* Th2OsSi2 (thorium osmium silicide) [C2/m]: r2SCAN+rVV10 formation energy from the elements -0.7 eV/atom
* NbNi3 [Pmmn]: r2SCANh formation energy from the elements -0.3 eV/atom; vs measured: formation enthalpy = -130 kJ/mol (by calorimetry)
* YbHg2P2 [P-3m1]: MACE-MPA-0 (machine-learned potential) formation energy from the elements -0.4 eV/atom
* LiCuAl2Se4 [I-4]: r2SCAN meta-GGA formation energy from the elements -1.0 eV/atom
* TlAgReCl6 (thallium silver rhenium chloride) [P-31c]: r2SCAN+rVV10 formation energy from the elements -0.9 eV/atom
* Cr5Al2CN2 [R-3m]: MACE-MPA-0 (machine-learned potential) (remark: not the ground state) formation energy from the elements -0.3 eV/atom
* intermetallic Sc3Rh2Ag3 [P-62m]: DFT (PBEsol) formation energy from the elements -0.5 eV/atom
* LaGaOS2 [Pbcm]: r2SCAN meta-GGA formation energy from the elements -2.2 eV/atom
* MnNiGe4 [P4/mmm]: WC (remark: doubtful: it includes the strain energy of another functional's geometry) formation energy from the elements 0.0 eV/atom
* Cu3Ga [I4/mmm]: DFT-LDA (remark: doubtful: it includes the strain energy of another functional's geometry) formation energy from the elements -0.1 eV/atom
* RbYGeS4 [P21/m]: r2SCAN+rVV10 formation energy from the elements -1.5 eV/atom
* Fe10Ga5Si [Immm]: WC (remark: doubtful: it includes the strain energy of another functional's geometry) formation energy from the elements -0.1 eV/atom